Zr2HfSe2S4 [P-3m1, no. 164] | r2SCAN+rVV10 | average volume per atom: 23.6 Å3/atom
AlTa5C4 [R-3m, no. 166] | r²SCAN | net magnetization: 0.00 μ_B/atom
3R-GaCuO2, -1% biaxial strain in the (0001) plane | LDA | average volume per atom: 10.4 Å3/atom; vs lab value: unstrained GaCuO2 (R-3m): volume 11.32 Å³/atom (diffraction)
MoCuBa2O6 [I4/mmm, no. 139] | r²SCAN | density: 6.58 g/cm^3 | E_coh per atom: 5.45 eV/atom
SnY2SbTe2 [P-4m2, no. 115] | r2SCAN+rVV10 | calculated bandgap energy: 0.00 eV
ordered InTe0.5Se0.5 [C2/m, no. 12], two-dimensional crystal, 1 layer | r2SCAN+D3(BJ) | surface electron affinity: 3.70 eV
RaS [Cmcm, no. 63] | rev-vdW-DF2 | ΔEf: -1.96 eV/atom
CuTiLi4P3 [Imm2, no. 44] | r2SCAN+rVV10 | average volume per atom: 15.7 Å3/atom
Sn2Ir2Ba (001) [I4/mmm, no. 139], another cut | PBE | specific surface energy: 0.67 J/m^2
TlPd2Se3 [P-3m1] | r²SCAN | net magnetization: 0.00 μ_B/atom
GaBP2 [P3m1, no. 156], +2% biaxial strain in the (0001) plane | HSE06@PBE | calculated minimum vertical band gap: 1.629 eV
CuLi3Te2 [Ibam, no. 72], H interstitial | the study of a defect (r2SCAN, against HSE06's band edges) | mid-gap defect formation energy in the most favourable chemical-potential limit: 1.16 eV | formation energy of H_i⁺ at the VBM: 1.11 eV
TiAl3-type Ga3Ta | PBEsol | bulk resistivity at room temperature: 27.6 μΩ·cm
RhTl2NaF6 [Fm-3m, no. 225] | PBE | calculated min. direct gap: 1.69 eV
Ruddlesden–Popper Ti2Nd2O5S2 | r²SCAN (remark: without LO-TO splitting) | highest phonon wavenumber at q = 0 (without LO–TO splitting): 887 1/cm
CaPoI [P4/nmm, no. 129] | r2SCAN+rVV10 | optical transmission window width above the lowest-energy plasmon: 0.18 eV | spectral width of the hyperbolic region: 2.06 eV | CIELAB chroma: 51 | L*: 75 | CIELAB a*: 6 | b* value: 51
In2CuAg [Pmm2, no. 25] | MACE-MPA-0 (machine-learned potential) | B0: 40 GPa
Mo6W (110) [C2/m, no. 12], 8.7 Å film | PET-OMat-S (machine-learned potential) | specific surface energy: 2.99 J/m^2
Co3NbB2 [P6/mmm, no. 191] | PBE | net magnetization: 0.00 μ_B/atom
AlAs, at 2 GPa | PBE+D3 | average electron effective mass: 0.31 m₀; vs lab value: AlAs (F-43m) at ambient pressure: electron mass 0.35 m_e (density-of-states, approximate)
Zr [Fm-3m] | PBEsol | c44: 49.00 GPa | VRH Poisson's ratio: 0.351 | vL (polycrystal): 4.505 km s⁻¹ | polycrystalline shear wave velocity: 2.159 km s⁻¹ | elastic-constant Debye temperature TD: 256.9 K; vs lab value: Zr (P63/mmc): Poisson's ratio 0.34 (298 K), longitudinal speed of sound 4.65 km/s (polycrystal, 293 K), transverse speed of sound 2.25 km/s (polycrystal, 293 K); Zr (phase not stated): Debye temperature 291 K (low temperature limit)
Mn3Li2Te4 [I-42m, no. 121] | r2SCAN+rVV10 | ΔEf: -0.75 eV/atom
CuSr2O3 [Immm, no. 71] | rev-vdW-DF2 | density: 5.47 g/cm^3 | formation energy with respect to competing phases: -31 meV/atom | N(EF): 0.12 per eV per atom
silicane (SiH) [P-3m1] | r²SCAN | net magnetization: 0.00 μ_B/atom
OsTiLaO6 [P312, no. 149] | r²SCAN | largest atom-resolved magnetic moment: 1.38 Bohr magnetons | magnetization: 0.00 T | ferromagnetic stabilization energy relative to the lowest competing magnetic order: -7 meV per magnetic atom
In2LiGe [Fm-3m, no. 225] | SCAN | electronic density of states near the Fermi level (within about 0.2 eV): 0.515 states/eV per atom | mean Fermi speed: 6.852 10⁵ m/s
TiZrHf4 [P-6m2, no. 187] | PBE | density: 10.92 g/cm^3 | formation energy with respect to competing phases: 24 meV/atom | E_coh per atom: 6.16 eV/atom | N(EF): 0.79 per eV per atom
Mg2ScLiSi2 [P-4m2, no. 115] | r2SCAN+rVV10 (remark: without LO-TO splitting) | highest phonon wavenumber at q = 0 (without LO–TO splitting): 360 1/cm
cubic Li3Sb, -0.8% biaxial strain in the (001) plane | r²SCAN | hole effective mass (harmonic mean over directions): 0.297 m₀ | E_strain: 0.527 meV/atom | average in-plane stress (tensile positive): -0.453 GPa
SrN6 [Fddd, no. 70], compare: mixture | PBEsol | PBEsol equilibrium volume: 14.66 Å3/atom | E_f (PBEsol): -0.268 eV/atom; vs lab value: formation enthalpy 8.8 kJ/mol (298 K)
Zn2Si2AsP3 [C2, no. 5] | r2SCANh | average volume per atom: 19.5 Å3/atom
Li2KAs [Pmmn, no. 59] | PBE | density: 2.23 g/cm^3 | formation energy with respect to competing phases: -8 meV/atom | E_coh per atom: 2.36 eV/atom